DFT results

compound  symmetry  case  functional  cell volume per atom [A^3/atom]  measured
Ni3Ag3Sn2  P-4m2  -  DFT (PBE)  16.0  -
TiMo2AlC2 MAX phase  -  -  DFT (PBEsol)  11.9  -
β-Sn  -  +1% (001) biaxial strain  PET-MAD-S 1.6 (machine-learned potential)  28.0  unstrained Sn (I41/amd): volume = 27.06 Å³/atom (298 K, diffraction)
GeSiC2  R3m  +0.8% biaxial strain in the (0001) plane  DFT (PBEsol)  11.7  -
LiMgAlH6  P2  -  DFT (r2SCAN)  9.0  -
KNdRu4P4  C2/m  -  DFT (r2SCAN)  17.9  -
Rb4NiO3  Cc  -  DFT (r2SCAN)  22.8  -
CaGaSiH  P3m1  -1.5% (0001) biaxial strain  DFT (PBEsol)  16.1  unstrained CaGaSiH (P3m1): volume = 17.26 Å³/atom (diffraction)
AlSb  -  +3% (001) biaxial strain  DFT (PBEsol)  30.0  unstrained AlSb (F-43m): volume = 28.86 Å³/atom (diffraction)
Li2BeB  P-3m1  -  DFT (PBE)  13.3  -
NiGa5  I4/mcm  -  DFT (r2SCAN)  15.8  -
3R-AgCoO2  -  -  r2SCAN+rVV10  10.8  -
Zr3TiO8  I-42m  -  DFT (r2SCAN)  11.1  -
Pb3SnSb2Te4  R-3m  -  r2SCAN+rVV10  32.6  -
GeClF  P21  -  r2SCAN+rVV10  21.4  -
Y2Se3  Fddd  -  r2SCAN+rVV10  28.6  -